Atomic electron affinity
- xenon: no stable anion
- iron: 15 kJ/mol
- rubidium: 47 kJ/mol
- niobium: 89 kJ/mol
- zinc: no stable anion
- nitrogen: no stable anion